Simulation summary

LDA gives NiAs-type niobium monosulfide (P63/mmc) (-3% biaxial strain in the (10-10) plane) a lowest q = 0 optical phonon frequency ν_opt (minus sign if imaginary) of 160.8 cm-1.

HSE12 gives B19 TiPd (+2.4% biaxial strain in the (100) plane) a lowest q = 0 optical phonon frequency ν_opt (minus sign if imaginary) of 73.01 cm-1.

PET-OMat-S+D3(BJ) (machine-learned potential) gives rhombohedral BiSb3S2Te4 (R3m) a lowest q = 0 optical phonon frequency ν_opt (minus sign if imaginary) of 17.05 cm-1.

SOGGA gives cubic IrPdCuGa (F-43m) (+2% biaxial strain in the (001) plane) a lowest q = 0 optical phonon frequency ν_opt (minus sign if imaginary) of 139.5 cm-1.

MACE-MPA-0 (machine-learned potential) gives dhcp Pd (P63/mmc) (+1.6% uniaxial strain along [11-20], other dimensions held) a lowest q = 0 optical phonon frequency ν_opt (minus sign if imaginary) of 53.69 cm-1.

PET-OMAD-S (machine-learned potential) predicts that orthorhombic ordered Ba0.5Ca0.5InBi2 (Imma) has a lowest q = 0 optical phonon frequency ν_opt (minus sign if imaginary) of 13.50 cm-1.

r2SCAN gives tetragonal PbS2 (lead(IV) sulfide) (I4/mcm) a lowest q = 0 optical phonon frequency ν_opt (minus sign if imaginary) of 42.35 cm-1.

PET-OMat-S (machine-learned potential) predicts that YSc2AlN4 (R-3m) (at 3 GPa) has a lowest q = 0 optical phonon frequency ν_opt (minus sign if imaginary) of 135.8 cm-1.

optPBE-vdW gives cubic Pt3Al (Fm-3m) (on the lattice of Cu3Al) a lowest q = 0 optical phonon frequency ν_opt (minus sign if imaginary) of 148.4 cm-1.

r2SCAN predicts that trigonal Y2CN2O2 (P-3m1) has a lowest q = 0 optical phonon frequency ν_opt (minus sign if imaginary) of 120.9 cm-1, a one-third of the trace of the high-frequency dielectric tensor of 3.797, a n_∞ (orientational average) of 1.949 and a birefringence (n_e − n_o) of 0.281.

HSE06 gives hexagonal YCo2Mg3 (P6/mmm) a lowest q = 0 optical phonon frequency ν_opt (minus sign if imaginary) of 86.14 cm-1.

HSE06 predicts that cubic Mn2OsSn (F-43m) has a lowest q = 0 optical phonon frequency ν_opt (minus sign if imaginary) of 126.0 cm-1.

PBEsol gives Ga4AlSb5 (Cm) (remark: doubtful: it relaxed to a cell whose proportions differ from the given one's by over 8%) a lowest q = 0 optical phonon frequency ν_opt (minus sign if imaginary) of 32.93 cm-1.

PBEsol predicts that beta-Ga2O3 (C2/m) (+2.4% biaxial strain in the (100) plane, other dimensions held) has a lowest q = 0 optical phonon frequency ν_opt (minus sign if imaginary) of 102.9 cm-1, a one-third of the trace of the high-frequency dielectric tensor of 4.323 and a n_∞ (orientational average) of 2.079. Experimentally, unstrained Ga2O3 (C2/m) has an electronic permittivity of 3.7 (from n squared) and a refractive index of 1.93.

HSE03 gives triclinic SnZrSiGeO7 (P1) a lowest q = 0 optical phonon frequency ν_opt (minus sign if imaginary) of 62.13 cm-1.

PBEsol gives rhombohedral ordered Sc0.5Al0.5N (R3m) a lowest q = 0 optical phonon frequency ν_opt (minus sign if imaginary) of 70.74 cm-1, a one-third of the trace of the high-frequency dielectric tensor of 5.993, a n_∞ (orientational average) of 2.448 and a birefringence (n_e − n_o) of -0.077.

rVV10 predicts that trigonal ordered W0.75Mo0.25Se0.5Te1.5 (P3m1) (+1.2% uniaxial strain along [1-100]) has a lowest q = 0 optical phonon frequency ν_opt (minus sign if imaginary) of 14.61 cm-1.

PBEsol gives tetragonal CaPtGaAl2 (I4mm) a lowest q = 0 optical phonon frequency ν_opt (minus sign if imaginary) of 99.99 cm-1, a 300 K lattice-scattering resistivity in the basal plane of 12.84 micro-ohm cm, a phonon-induced electrical resistivity in the c direction at room temperature of 11.65 micro-ohm cm, a λ_ep of 0.368 and an electronic mean free path ℓ at room temperature of 10.06 nm.

PBEsol predicts that rhombohedral ZnGeAs2 (zinc germanium arsenide) (R3m) (remark: metallic, and in good metals electrons carry most of the heat; the lattice part leaves out scattering by electrons, so may be too high) has a lowest q = 0 optical phonon frequency ν_opt (minus sign if imaginary) of 53.91 cm-1, a directionally averaged lattice thermal conductivity κ_L at room temperature of 13.48 W/m-K, a κ_L (⊥ c, 300 K) of 14.91 W/m-K, a c-axis κ_lat at room temperature of 10.62 W/m-K and a lattice thermal conductivity (κ_xx + κ_yy + κ_zz)/3 at room temperature with one isotope per element of 13.84 W/m-K. When ZnGeAs2 (I-42d) is measured, the thermal conductivity is 11 W/(m K) (300 K) and the thermal conductivity is 11 W/(m K) (300 K).

r2SCAN gives monoclinic ordered CdSnS1.5Se0.5 (Cm) a lowest q = 0 optical phonon frequency ν_opt (minus sign if imaginary) of 30.31 cm-1.

rVV10 gives C5Sb4 (R3c) a lowest q = 0 optical phonon frequency ν_opt (minus sign if imaginary) of -341.5 cm-1.

PET-OMat-S (machine-learned potential) gives monoclinic ordered In0.75Ga0.25Se0.25S0.75 (Pm) a lowest q = 0 optical phonon frequency ν_opt (minus sign if imaginary) of 41.50 cm-1.

PBEsol gives hexagonal W2AlC (P63/mmc) (-1.5% biaxial strain in the (10-10) plane) a lowest q = 0 optical phonon frequency ν_opt (minus sign if imaginary) of 59.13 cm-1.

PET-OMAD-S (machine-learned potential) gives rhombohedral TaNbCuAl3 (R3m) a lowest q = 0 optical phonon frequency ν_opt (minus sign if imaginary) of 98.56 cm-1.